Simulation summary

1. PdPt2P6 [No. 61]: a photodiode's simulation (drift-diffusion, with HSE06's gap and AMSET on r2SCAN's bands) photodiode 3 dB bandwidth 58.58 GHz, bandwidth-efficiency product (BEP) 58.58 GHz, saturation current density J_sat 8328.4 A/cm², QE at 630 nm 100 %
2. BaCuSiTe3 [No. 7]: r2SCANh calculated minimum direct band gap 2.47 eV, theoretical density 5.28 g/cc, decomposition energy (negative if stable) -5 meV/atom [expt.: BaCuSiTe3 (monoclinic): density 5.444 g/cm³ (from X-ray cell)]
3. Ga2ThBr6 [No. 58]: r2SCAN+rVV10 average Bader volume of Ga 23.8 Å^3, average Bader volume of Th 21.5 Å^3, average Bader volume of Br 40.5 Å^3
4. Mg2NiPdAs2 [Ibam]: HSE calculated band gap E_g 0.00 eV
5. monoclinic thorium dicarbide: r²SCAN shear modulus G 52 GPa, Young's modulus 136 GPa
6. Co7NiSi16 [Fm-3m]: r²SCAN resistivity ρ at 300 K 9.3 μΩ-cm
7. Bi2TeSeI2 [No. 6]: r2SCAN+rVV10 atomic volume 37.3 Å3/atom
8. Ni4PdIn [No. 216]: r²SCAN Re ε_r at 633 nm wavelength -8.5, Im(ε) at 633 nm 17
9. Hf2TiIr2In3 [Amm2]: r²SCAN worst-axis ρ_0λ 70.9 ×10⁻¹⁶ Ω m²
10. Zr3PdPt2InAl2 [No. 38]: r²SCAN E_form -0.98 eV atom⁻¹
11. Ca2CrAsO6 [No. 11]: r2SCAN+U occupation n_3d per Cr atom 4.1, VBM-referenced center of mass of the occupied Cr 3d partial DOS -2.39 eV, occupation n_4s per As atom 0.6, VBM-referenced center of mass of the occupied As 4s partial DOS -10.47 eV, occupation n_4p per As atom 1.2, VBM-referenced center of mass of the occupied As 4p partial DOS -6.63 eV
12. catangasite (Ca3Ga3TaSi2O14): r2SCANh isotropic shear modulus 42.3 GPa, isotropic Young's modulus 113 GPa, effective isotropic Poisson ratio 0.336, C11 164 GPa, C12 78.6 GPa, C13 81.6 GPa [expt.: C11 156.3 GPa (impedance and pulse-echo), C12 74.6 GPa (296 K, at constant electric field), C13 85.5 GPa (impedance and pulse-echo)]
13. Sc4HfN5 [No. 71], H interstitial (H_i): r²SCAN E_bind (single H interstitial) -1.67 eV, volume occupied by a single inserted H atom 2.8 Å^3, net cell magnetic moment change ΔM for one added H atom 0.00 Bohr magnetons
14. cobalt aluminide [No. 198]: PBEsol+DMFT maximum PM-phase persistent d-shell moment 0.223 Bohr magnetons, max. d-shell μ_inst 1.351 Bohr magnetons
15. Na3UGe2Te6 [C2/m]: r2SCAN+rVV10 germanium electric field gradient (V_zz) -1.39 ×10²¹ V/m², Ge quadrupolar asymmetry parameter η_Q 0.03, absolute value of the nuclear quadrupole coupling constant of germanium 6.59 MHz, highest zero-field quadrupole resonance frequency of the Ge nuclei 1.10 MHz
16. chalcostibite copper antimony disulfide, S vacancy (V_S), Wyckoff position 4c at (0.12, 0.25, 0.32), growth conditions giving the defect its lowest formation energy: r2SCAN+rVV10 with HSE06 band edges formation energy ΔE_f with the Fermi level at the center of the bandgap 1.72 eV
17. Sc3PSe2 [No. 12]: r²SCAN calculated band gap E_g 0.00 eV
18. FeAu [No. 129]: r²SCAN softest optical mode frequency at q = 0 (negative if unstable) 37.70 cm⁻¹
19. CsZnAs [No. 187]: r2SCAN+rVV10 atomic volume 30.0 Å3/atom
20. SrMgPdGe2 [I-4m2]: r²SCAN calculated band gap E_g 0.00 eV
21. Cu2InF6 [Pnnm]: r²SCAN electron effective mass m* 7.00 m0
22. Cu2BeGeS4 [I-42m]: r²SCAN largest ω_LO among the polar modes 561 cm⁻¹
23. YPd3(110) on top of LaLuO3(100): r2SCAN+rVV10 with HSE06 band edges (remark: this method failed a lab check: a barrier's change between two metals on one substrate) electron Schottky barrier 3.19 eV, hole Schottky barrier 3.37 eV
24. Ir3PdGe4 [No. 6]: r²SCAN (remark: metallic, and in good metals electrons carry most of the heat) Pugh's ratio B/G 2.36, longitudinal sound velocity 4.64 km/s, transverse wave speed c_T 2.42 km/s, average elastic wave velocity v_m 2.70 km/s, Debye temperature (Θ_D) 321 K, theoretical minimum κ_L 0.84 W/(m·K)
25. TiGe2(111)/RuO2(110): r2SCAN+rVV10 work per unit area to separate the interface into two free surfaces 2.20 J/m^2, smallest cross-interface atomic separation 1.82 Å, ΔΦ (TiGe2 relative to RuO2) -1.05 eV
26. cubic cesium manganese trifluoride [No. 221]: r2SCAN+U Cs RMS displacement per axis at 298 K 0.101 Å, Mn RMS displacement per axis at 298 K 0.084 Å, F RMS displacement per axis at 298 K 0.111 Å
27. ZrPt2SSe5 [P3m1]: GFN1-xTB (tight binding) (remark: doubtful: it relaxed to a cell whose proportions differ from the given one's by over 8%) DOS near E_F (about ±0.2 eV) 0.751 states/eV per atom
28. Cs3PdS2 [R-3c]: r2SCAN+rVV10 electron effective mass m* 8.00 m0
29. MgGaAlO4 [No. 91]: r²SCAN absolute value of the nuclear quadrupole coupling constant of gallium 11.3 MHz, highest zero-field quadrupole resonance frequency of the Ga nuclei 5.67 MHz, aluminum electric field gradient (V_zz) -0.69 ×10²¹ V/m², Al quadrupolar asymmetry parameter η_Q 0.05, absolute value of the nuclear quadrupole coupling constant of aluminum 2.44 MHz, highest zero-field quadrupole resonance frequency of the Al nuclei 0.732 MHz
30. BaCdPF [R-3m]: HSE calculated minimum direct band gap 1.92 eV
31. MgHf4O9 [No. 12]: r²SCAN theoretical density 9.04 g/cc, decomposition energy (negative if stable) 71 meV/atom, cohesive energy 7.38 eV atom⁻¹
32. Mg5Ga4 [No. 12]: r²SCAN atomic volume 20.0 Å3/atom